DFT results

We ran r2SCAN on NaCa3RhO6 [R-3c] and found that its electrons per atom (filled shells, Rh 4d) is 6.7, its band centre from the valence band top (filled shells, Rh 4d) is -4.37 eV, its electrons per atom (filled shells, O 2p) is 5.1 and its band centre from the valence band top (filled shells, O 2p) is -2.58 eV. We ran r2SCAN+rVV10 on C21H14F2OS [P2_1] and found that its formation energy is -0.13 eV per atom. Experiment gives Hf2Ge (I4/mcm) a = 6.595 Å (polycrystal, powder X-ray diffraction). When Hf2Ge [I4/mcm] is calculated with r2SCAN, the lattice constant a is 6.595 Å, the lattice constant c is 5.268 Å, the density is 12.46 g/cm³, the mean distance to the nearest neighbour is 2.758 Å and the mean distance from Hf to its 15 nearest neighbours is 3.198 Å. When the 119Sn Mössbauer effect in Hf2Ru3Sn [P4/mmm] is calculated with r2SCAN, the isomer shift against CaSnO3 or SnO2 (Sn) is 1.25 mm/s, the quadrupole splitting (Sn) is 0.69 mm/s, the field gradient Vzz (Sn) is -8.38 ×10²¹ V/m² and the field gradient's asymmetry (Sn) is 0.00. Experiment gives In3S4 (Fd-3m) a volume of 22.02 Å³/atom (diffraction). When In3S4 [Fd-3m] is calculated with r2SCAN, the volume is 24.1 Å³ per atom. When a 2D slab of ordered W0.5Mo0.5S2 is calculated with HSEsol, the electron affinity is 4.11 eV. When ordered TiTa0.5Nb1.5 [Cmmm] is calculated with PBEsol, the elastic Debye temperature is 232.5 K. We ran r2SCAN on SrSnO3 [Cmcm] (-1.6% uniaxial strain along [100]) and found that its energy relative to the unstrained cell is 3.355 meV/atom and its uniaxial stress, positive in tension is -5.120 GPa. When Y3BiO6 [R-3] is calculated with r2SCAN, the energy above hull is 90 meV/atom, the cohesive energy is 6.31 eV/atom, the density is 6.11 g/cm³ and the formation energy with spin-orbit coupling is -3.095 eV/atom. We ran r2SCAN on Cu3In3O8 [C2/m] and found that its largest atomic moment is 0.95 μB, its magnetisation is 0.00 T, its size of the spin polarisation at Fermi level is 0.00 % and its lead of parallel spins over the best other order is -4 meV per magnetic atom. We ran HSE06 on Pb4Zr3TiO12 [I4mm] and found that its computed band gap is 3.28 eV. We ran r2SCAN on EuTeO4 [P2] and found that its formation energy is -1.97 eV per atom.